DFT results

1. TiNiSi-type CoMnSi, +1% equibiaxial strain in (001): r2SCAN magnetic moment per atom 1.31 μ_B/atom
2. Mn2IrPd2Cu (P-4m2): r2SCAN (remark: the magnetic order is undecided) magnetic moment per atom 0.00 μ_B/atom
3. Re2CoO8 (#164): r2SCAN+U+rVV10 magnetic moment per atom 0.27 μ_B/atom [measured: saturation moment per atom = 0.1818 μB (powder, 2 K, VSM M-H curve to 9 T)]
4. BiMnV2Po2 (#164): r2SCAN+rVV10 magnetic moment per atom 0.69 μ_B/atom
5. PbS (P63/mmc): rev-vdW-DF2 magnetic moment per atom 0.00 μ_B/atom
6. InCaF6 (#225): r2SCAN magnetic moment per atom 0.12 μ_B/atom
7. Rb2CuMoSe4 (Fddd): r2SCAN+rVV10 magnetic moment per atom 0.00 μ_B/atom
8. TcAgNaCl6 (#163): r2SCAN magnetic moment per atom 0.00 μ_B/atom